Computed values

Cu2CoFe3(PO4)6 in #1
functional: r2SCAN+U
copper 3d occupation number per atom: 9.1
occupied Cu 3d band center relative to the Fermi level: -3.55 eV
cobalt 3d occupation number per atom: 6.7
occupied Co 3d band center relative to the Fermi level: -4.83 eV
iron 3d occupation number per atom: 5.6
occupied Fe 3d band center relative to the Fermi level: -5.81 eV

CsPaSe3 in #221
functional: hybrid DFT (HSE06)
calculated band gap Eg: 1.58 eV

film of NbRuSb(110) on InP(110)
functional: r2SCAN+rVV10 with HSE06 band edges
barrier height for holes going from NbRuSb to InP: 1.10 eV
barrier height for electrons going from InP to NbRuSb: 0.714 eV

Mo2Re2S7Se in #6, neutral molybdenum-site vacancy (next to 5 S and 1 Se), 24-site supercell
functional: HSE06+D3(BJ)
average DOS within approximately ±0.4 eV of the Fermi level: 0.313 states/eV per atom

Zr10Ga3Sb3 in #189
functional: DFT (r2SCAN)
formation energy: -0.73 eV atom⁻¹

amorphous Zn52Si30W18 oxide
functional: r2SCAN+rVV10
remark: a learned potential made the glass
volumetric mass density: 4.76 g/cm3

Na2LaBiTeS3 in Pm
functional: DFT-PBEsol
remark: without LO-TO splitting
highest Γ-point phonon frequency: 244 cm^-1

Ca3AlAs3 in #62, temperature: 300
functional: hybrid DFT (HSE06)
κL along the highest-κL direction (BTE, HSE06, 300 K): 3.47 W/mK
HSE06-BTE average κ_lat at room temperature with no isotope scattering: 2.22 W/mK
four-phonon scattering fraction for heat-carrying phonons at room temperature (BTE, HSE06): 6.5 %
mean free path above which phonons carry half of the heat at room temperature (Boltzmann transport, HSE06): 14.8 nm
κL along a at room temperature (HSE06, BTE): 1.69 W/mK
HSE06-BTE κl ∥ b at room temperature: 3.47 W/mK

V(110) deposited on rutile-structured SnO2(110)
functional: r2SCAN+rVV10
remark: the interface didn't stay intact
separation between the metal and substrate slabs: 0.94 angstrom

Ba2LaS3 in #164
functional: hybrid DFT (HSE06)
remark: without LO-TO splitting
highest Γ-point phonon frequency: 235 cm^-1

TiOs3Be8 in #156
functional: DFT (r2SCAN)
unscreened Drude plasma energy: 3.74 eV
minimum Drude plasma frequency over polarization directions: 2.94 eV
lowest plasmon energy: 22.19 eV
percentage of solar radiation absorbed by an opaque slab: 43 %
visible light transmittance of a 10 nm film: 17 %
hyperbolic spectral bandwidth Δ(ħω): 0.00 eV

Sc6CrBi2 in #189
functional: DFT (r2SCAN)
elastic tensor component C11: 124 GPa
elastic tensor component C12: 40.0 GPa
elastic tensor component C13: 38.3 GPa
elastic tensor component C33: 101 GPa
elastic tensor component C44: 49.3 GPa

CsNiGaF6 in #74
functional: hybrid DFT (HSE06)
calculated min. direct gap: 5.94 eV

MnPd6Cu2 in #12
functional: DFT (r2SCAN)
Mn-3d N(EF) per eV per Mn atom: 0.12
Pd-4d N(EF) per eV per Pd atom: 0.66
Cu-3d N(EF) per eV per Cu atom: 0.21

SrCaO2 in #166, periodic 1/1 multilayer
functional: evGW0@PBEsol
calculated band gap Eg: 5.67 eV

BaLaCuS3 in Pnma
functional: DFT (r2SCAN)
crystal density: 5.07 g/cm3
formation energy with respect to competing phases: -49 meV per atom
cohesive energy per atom: 5.12 eV atom⁻¹

MgZnO2 in #26, iron substituting for magnesium
functional: hybrid DFT (HSE06)
no-phonon line energy for hole trapping by the defect in charge state 0: 2.92 eV
reorganisation energy λ for hole capture by a centre of charge 0: 1.06 eV
mean phonon energy ħω for hole capture at q = 0: 68 meV
lower-bound estimate of the Huang–Rhys parameter S for hole trapping in charge state 0: 15.6
classical barrier height Eb for nonradiative h⁺ capture at q = 0: 0.82 eV
free-to-bound emission peak (radiative hole capture, initial q = 0): 1.86 eV

Na2Zn2O3 in P43212, at 300 K
functional: DFT (r2SCAN)
median phonon mean free path for heat conduction: 35 nm
κ-weighted median phonon speed: 2.6 km/s
median τph (heat carriers): 10 ps

TiPdPtCu in #119
functional: DFT (r2SCAN)
Ti-3d N(EF) per eV per Ti atom: 0.98
Pd-4d N(EF) per eV per Pd atom: 0.11
Pt-5d N(EF) per eV per Pt atom: 0.14
Cu-3d N(EF) per eV per Cu atom: 0.11

AlICl6 in #4
functional: r2SCAN+SOC
spin splitting of the valence band: 4 meV
α (VB spin splitting): 0.06 eV Å
conduction band spin-splitting energy: 35 meV

Ba2MgZn in #123
functional: DFT (r2SCAN)
average Bader charge of Ba: 0.97 e
average Bader charge of Mg: -0.78 e
average Bader charge of Zn: -1.16 e

LaMgPd in Pnma
functional: DFT (r2SCAN)
La-5d N(EF) per eV per La atom: 1.18
La-4f N(EF) per eV per La atom: 0.12
Pd-4d N(EF) per eV per Pd atom: 0.12

hexagonal Li3P in #194
functional: DFT (r2SCAN)
atomic volume: 14.6 Å^3/atom
measured: volume = 14.63 Å³/atom (167 K, diffraction)

Co20Ni3B6 in #225
functional: DFT (r2SCAN)
largest atomic magnetic moment: 1.75 μ_B
saturation magnetisation μ_0M_s: 1.34 T
absolute spin polarisation at the Fermi level: 57 %
energy gain of the FM state over the most stable alternative spin configuration: 55 meV per magnetic atom

substitutional P on the Ge site at the GaAs/Ge(110) interface, 1.46×10¹⁴ cm⁻²
functional: hybrid DFT (HSE06)
energy difference ΔE for Ge-site substitution in bulk-like Ge, measured from the main interface site: 0.13 eV
relative energy (Ge site in the 2nd Ge atomic layer vs. main interface site): 0.14 eV
site energy w.r.t. the main interface site (substitutional, 1st Ge atomic layer): 0.00 eV

In2GeSe in #122
functional: DFT (r2SCAN)
atomic volume: 29.6 Å^3/atom

KYb(BH4)4 in #15
functional: DFT (r2SCAN)
atomic volume: 11.2 Å^3/atom

AgCd2GaTe4 in #8
functional: hybrid DFT (HSE06)
calculated min. direct gap: 0.39 eV

CsRb2CdCl5 in #140
functional: r2SCAN+rVV10
VB1–VB2 splitting: 0.00 eV

V3MoS8 in #8, T/K = 600
functional: r2SCAN+rVV10
median phonon group velocity (heat-carrying modes, minimum-κ direction): 1.8 km/s
median heat-carrier lifetime in the least thermally conductive direction: 27 ps

Sc3Ga3Al in #12
functional: DFT (r2SCAN)
atomic volume: 19.1 Å^3/atom

AgCu3O2 in #166, silver-site vacancy
functional: hybrid DFT (HSE06)
(0/-1) thermodynamic transition level above the valence band edge: 0.12 eV
(0/-1) thermodynamic transition level below the conduction band edge: 1.83 eV